Calculations on TiMnCo4Sn2 in P4/mmm (1 + 1 superlattice) with SOGGA yield a formation energy of -0.31 eV/atom. Calculations on La₂CuGaAl₆ in No. 99 with PBEsol yield a formation energy of -0.46 eV/atom. With r2SCAN, we obtain for Zn₅CdS₅Se in No. 3 a formation energy of -0.93 eV/atom. Calculations on RbIn₂PuI₆ in No. 146 with r2SCAN+U yield a formation energy of -1.14 eV/atom. With r2SCAN, we obtain for Y₂Zn in No. 140 a formation energy of -0.20 eV/atom. Calculations on matlockite-type EuOCl with r2SCAN yield a formation energy of -2.89 eV/atom. In experiments on it, the formation enthalpy is -903.4 kJ/mol (solution calorimetry in 1.000 N HCl). Calculations on Mg₂GaSbN₄ in No. 82 with r2SCAN yield a formation energy of -0.55 eV/atom. With HSE06, we obtain for TbTiTaO6 in Pmn21 a formation energy of -3.32 eV/atom. Calculations on Hg₂(H₂S)(SH) in No. 1 with r2SCAN+rVV10 yield a formation energy of -0.04 eV/atom. Calculations on 2H-MoSSe with r2SCAN+rVV10 yield a formation energy of -0.64 eV/atom. Calculations on La₃ScO in No. 221 with r2SCAN+rVV10 yield a formation energy of -1.25 eV/atom. Calculations on Ba₄Po₃S in No. 221 with PBEsol+SOC yield a formation energy of -1.53 eV/atom. With HSE06, we obtain for Be₅MgS₄Te₂ in No. 156 a formation energy of -0.90 eV/atom. Calculations on Bi₂Sn₃Te₆ in No. 166 with r2SCAN+rVV10 yield a formation energy of -0.28 eV/atom. With r2SCAN, we obtain for AlTi₂O₄ in No. 227 a formation energy of -3.04 eV/atom. With r2SCAN+rVV10, we obtain for Ba6As2PS in P21/c a formation energy of -1.42 eV/atom. With vdW-DF3-opt2, we obtain for YHfGe in I4/mmm (remark: doubtful: it includes the strain energy of another functional's geometry) a formation energy of -0.69 eV/atom. With PBEsol, we obtain for Ti₃Co₃Cu₄ in No. 156 a formation energy of 0.12 eV/atom. Calculations on C₂H₁₈MnN₂O₁₂S₂ in No. 2 with r2SCAN+U+rVV10 yield a formation energy of -1.02 eV/atom. With r2SCAN, we obtain for CrFeCoSi in No. 216 (remark: doubtful) a formation energy of -0.19 eV/atom. Calculations on Ni₂CoSn in No. 216 with SCAN (remark: doubtful: it includes the strain energy of another functional's geometry) yield a formation energy of -0.04 eV/atom. Calculations on Sn4Ge2STe5 in P3m1 with LDA (remark: doubtful: it includes the strain energy of another functional's geometry) yield a formation energy of -0.25 eV/atom. With PBEsol, we obtain for Ni₃Ag₆Sn₂Bi in No. 156 a formation energy of 0.06 eV/atom. With r2SCAN, we obtain for Sr₃Pd₂P₃ in No. 63 a formation energy of -1.12 eV/atom.